First-principles data

MACE-MPA-0+D3(BJ) (machine-learned potential) gives a sheet of 6H-PbI2 (space group P3m1) (2 layers) a cleavage energy of 0.19 J/m2. r2SCAN with spin–orbit coupling predicts that SrHfF6 (space group #14) has a valence spin splitting of 0.00 meV, a valence spin splitting coefficient α of 0.00 eV Å, a conduction spin splitting of 0.00 meV and a conduction spin splitting coefficient α of 0.00 eV Å. r2SCAN gives Ca4LaAg5 (space group P4/mmm) an absorption of a small sphere in water (400 to 700 nm) of 42 μm²/μm³ and an absorption of a small sphere in water (700 to 1350 nm) of 6.9 μm²/μm³. r2SCAN predicts that CuGeAsSe (space group #29) has an electronic permittivity by r2SCAN of 16.39. r2SCAN predicts that the (100) surface of RhSn (space group P213) has a work function of 4.43 eV. r2SCAN predicts that Zr5Ni (space group #8) has a colour CIELAB (L*) of 81, a colour CIELAB (a*) of 0.00, a colour CIELAB (b*) of 2 and a colour CIELAB (C*) of 2. r2SCAN+rVV10 gives cubanite (CuFe2S3) (space group #62) a cohesive energy of 4.41 eV per atom. r2SCAN with HSE06's shift gives amorphous Si55Al45 oxynitride with 38% N (remark: a learned potential made the glass) a computed Tauc gap of 5.319 eV and a refractive index at 633 nm of 1.779. Experiment gives Zn3P2S8 (P-4n2) a band gap of 3.12 eV (optical). r2SCAN predicts that Zn3P2S8 (space group #118) has a computed band gap of 2.72 eV. LDA gives K3GeSe3 (space group #12) (-3.6% biaxial strain in (010), no Poisson relaxation) an energy relative to the unstrained cell of 16.06 meV/atom and a mean in-plane stress, positive in tension of -2.725 GPa. HSE06 gives Ba2Al2Si2O8Te (space group R-3) a computed band gap of 3.90 eV. r2SCAN gives Rb4CaZn3F12 (space group #229) a field gradient's asymmetry (Zn) of 0.00, a quadrupole coupling size (Zn) of 9.60 MHz and a highest NQR line (Zn) of 2.88 MHz. PET-OMat-S+D3(BJ) (machine-learned potential) predicts that B5PAs3Sb (space group #160) has a bulk modulus of 130 GPa. PBEsol gives CsRbMgI4 (space group I4mm) a computed band gap of 2.68 eV. r2SCAN gives RbCdB3O6 (space group #15) an energy above hull of 11 meV/atom, a cohesive energy of 5.74 eV/atom and a density of 3.61 g/cm³. r2SCAN predicts that HfFe2Al (space group #225) has a magnetic moment of 0.24 μB/atom. r2SCAN with HSE06 band edges gives an O_As center in GaAl2As3 (space group #9) (Wyckoff site 4a, x = 0.37, y = 0.25, z = 0.63) (remark: further charges may be stable) a zero phonon line (hole capture at charge -1) of 1.17 eV, a relaxation energy (hole capture at charge -1) of 0.71 eV, a mean phonon energy (hole capture at charge -1) of 19 meV, a lower bound on the Huang Rhys factor (hole capture at charge -1) of 37.7, a classical barrier to nonradiative capture (hole capture at charge -1) of 0.08 eV and an emission peak if radiative (hole capture at charge -1) of 0.46 eV. r2SCAN+SOC predicts that BeHg3Te2S2 (space group Cmm2) (remark: doubtful: the cell and its end members may not have kept one structure) has an energy of mixing from BeHg3Te4 and BeHg3S4 in the P-43m structure of 31.67 meV/atom. r2SCAN predicts that LaIrPtGa2 (space group #129) has an absorption of a small sphere in water (400 to 700 nm) of 17 μm²/μm³ and an absorption of a small sphere in water (700 to 1350 nm) of 5.6 μm²/μm³. r2SCAN gives Mg3CdO4 (space group #31) an elastic constant (C44) of 44.7 GPa, an elastic constant (C55) of 45.6 GPa and an elastic constant (C66) of 39.9 GPa. r2SCAN predicts that Ba2Ac3AsS4 (space group I4/mmm) has a surface energy of the lowest termination of the easiest face of 0.36 J/m² and a work function of the lowest termination of the easiest face of 1.22 eV. r2SCAN predicts that a neutral V vacancy in ZrVPt6 (space group P4/mmm) (32-atom cell, from the pure elements) has a formation energy of 2.02 eV. HSE06 with spin–orbit coupling gives n-type carriers in SrCa3Sn2 (space group #26) a highest power factor over relaxation time (300 K) of 9.3 ×10¹⁰ W/(m K² s), a highest power factor over relaxation time (600 K) of 27 ×10¹⁰ W/(m K² s) and a highest power factor over relaxation time (900 K) of 48 ×10¹⁰ W/(m K² s). r2SCAN predicts that LaYRh4Ge4 (space group #123) has a nearest neighbours (Rh–Ge) of 2.45 Å, a nearest neighbours (Y–Ge) of 3.19 Å and a nearest neighbours (La–Ge) of 3.24 Å. r2SCAN gives La2MgS4 (space group I-42d) a volume of 23.1 Å³/atom. r2SCAN with spin–orbit coupling gives Cs2Li2CdF6 (space group #12) a valence spin splitting of 0.00 meV, a valence spin splitting coefficient α of 0.00 eV Å, a conduction spin splitting of 0.00 meV and a conduction spin splitting coefficient α of 0.00 eV Å. r2SCAN+rVV10 and r2SCAN gives Ba2MgZrS5 (space group Cmc21) an elastic constant (C11) of 105 GPa, an elastic constant (C12) of 28.0 GPa, an elastic constant (C13) of 36.0 GPa, an elastic constant (C22) of 64.5 GPa, an elastic constant (C23) of 35.8 GPa and an elastic constant (C33) of 67.9 GPa. r2SCAN predicts that CeHf7O16 (space group #1) (temp. 300 K) has a median free path (heat carriers) of 54 nm, a median speed (heat carriers) of 2.9 km/s and a median lifetime (heat carriers) of 17 ps. r2SCAN+rVV10 gives TlAgRe2O8 (space group C2/m) an energy above hull of 44 meV/atom, a cohesive energy of 5.19 eV/atom, a density of 7.07 g/cm³ and a formation energy with spin-orbit coupling of -1.467 eV/atom. r2SCAN gives ZrNbGa (space group #139) a highest vibration at Γ, without the longitudinal shift of 259 cm⁻¹. r2SCAN+rVV10 with HSE06 band edges gives an I4/mmm Hf3Te2 (001) contact on P4/nmm BaHBr (001) (remark: this method failed a lab check: a barrier's change between two metals on one substrate) an electron barrier of 2.04 eV and a hole barrier of 2.04 eV. r2SCAN+rVV10 gives CsCuPaSe3 (space group Cmcm) an electron density of states mass of 11 m_e, an effective density of conduction states at 300 K of 8.9e+20 per cm³, a distance to the next conduction band of its spin of 0.00 eV, a hole density of states mass of 23 m_e, an effective density of valence states at 300 K of 2.8e+21 per cm³ and a distance to the next valence band of its spin of 0.00 eV.